First-principles data

carbon ditelluride (CTe2) (space group P42/mnm) by HSE06+D3 → calculated smallest direct gap 2.354 eV
pyrite-type titania (space group Pa-3) by M06-SX → calculated smallest direct gap 3.791 eV, hole mass (harmonic mean over directions) 0.762 m_e, median energy of the optical transitions 6.729 eV; vs measured: TiO2 (anatase, I41/amd): smallest direct gap 3.98 eV (experiment quoted from earlier work), hole mass 0.8 m_e (298 K)
YRhTe (space group F-43m) by HSE06 → calculated smallest direct gap 0.878 eV, hole mass (harmonic mean over directions) 0.166 m_e
LiSb3O4Cl2 (110) (space group Amm2), 3.7 Å thick layer by HSE06 → calculated smallest direct gap 3.997 eV
Sr2ZnO3 (001) (space group C2/c), 17.7 Å thick layer by HSE06 → calculated smallest direct gap 3.641 eV
ordered In0.5Al0.5P0.75As0.25 (space group R3m), keeping the In2Ga2P3As lattice by HISS → calculated smallest direct gap 2.191 eV
Co8P8Te5Se3 (space group P1), -1% biaxial strain in the (001) plane by HSE06 → calculated smallest direct gap 1.368 eV, hole mass (harmonic mean over directions) 0.374 m_e
Cd3PbSTe3 (space group P3m1) by HISS+SOC → calculated smallest direct gap 1.038 eV, hole mass (harmonic mean over directions) 0.323 m_e
magnesium metatitanate (MgTiO3) (space group P-1), (100) face, 20.1 Å thick layer by r2SCAN → calculated smallest direct gap 4.002 eV; vs measured: bulk MgTiO3 (geikielite, R-3): band gap 3.7 eV
La5AgS8 (space group I-4), (100)-plane biaxial strain: -0.8% by PBEsol → calculated smallest direct gap 1.725 eV
Mg2CaI6 (space group C2/m) by HSE06+D3 → calculated smallest direct gap 4.583 eV
CuGa3P2S2 (space group P-4m2), keeping the CuIn3P2S2 lattice by HSE12 → calculated smallest direct gap 1.297 eV
ordered In0.875Ga0.125Se0.625S0.375 (space group P3m1), P = 4.5 GPa by r²SCAN+rVV10 → calculated smallest direct gap 0.929 eV
ordered In0.8Al0.2N (space group Imm2), uniaxial [010] strain of +2.4%, laterally clamped by HSE06 → calculated smallest direct gap 0.949 eV, energy relative to the unstrained cell 7.045 meV/atom, uniaxial stress, positive in tension 6.458 GPa
ordered Cs0.5K0.5Br (space group R-3m), P = 2 GPa by TASK → calculated smallest direct gap 7.627 eV
RbKCdO2 (space group I4mm) by HSE06 → calculated smallest direct gap 2.942 eV
YOF (space group R-3m), on the lattice of BiOF by HSE06+D3(BJ) → calculated smallest direct gap 6.265 eV
Mg2HfO4 (110) (space group C2/m), 12.6 Å thick layer by PBEsol → calculated smallest direct gap 3.161 eV
tellurium dioxide (TeO2) (space group C2) by HISS → calculated smallest direct gap 4.956 eV; vs measured: TeO2 (alpha-TeO2 (paratellurite), P41212): smallest direct gap 3.79 eV (powder, diffuse reflectance spectroscopy)
Cs3Ag3P2 (space group R-3m) by HSE06 → calculated smallest direct gap 2.136 eV
BeCu2SiS4 (space group I-42m) by HSE06 → calculated smallest direct gap 2.937 eV
LiH4PCO3 (space group P21/c), -1.2% uniaxial strain along [010] by r²SCANh → calculated smallest direct gap 7.670 eV
AgTlSe2O8 (space group C2/m) by HSE06 → calculated smallest direct gap 1.787 eV
Ba2MgS3 (space group P-3m1) by HSE06 → calculated smallest direct gap 3.442 eV, hole mass (harmonic mean over directions) 0.548 m_e
Na3Cd2Cl7 (space group I4/mmm) by PBEsol → calculated smallest direct gap 2.649 eV
germanium diselenide (GeSe2) (space group I-42d), (110) biaxial strain, ε∥ = +3%, ε⊥ = 0 by HSE06 → calculated smallest direct gap 2.751 eV; vs measured: unstrained GeSe2 (P21/c): band gap 2.5 eV (crystalline)
AuGaSe2 (space group I-42d) by HSE06 → calculated smallest direct gap 0.277 eV
Al4GaNP4 (space group Imm2), uniaxial strain ε = +2% along [001] by LDA → calculated smallest direct gap 0.579 eV
AlSiCN (space group P3m1), +1.2% biaxial strain in the (0001) plane by r2SCAN → calculated smallest direct gap 4.670 eV
PbAg2GeS3Se (space group P21) by B1WC → calculated smallest direct gap 1.897 eV
Cs3MoO3H3 (space group R3) by PBEsol → calculated smallest direct gap 2.893 eV
stannite Cu2CdSiTe4 (space group I-42m), -2% uniaxial strain along [100] by LDA → calculated smallest direct gap 0.251 eV